Computed values

compound; space group; method; result; expt.
B11 AgZr; -; optB88-vdW; volume 20 Å³/atom; volume 19.85 Å³/atom (diffraction)
KGaI2Br2; Cc; evGW0 from r²SCAN; least direct gap by evGW0 6.02 eV; -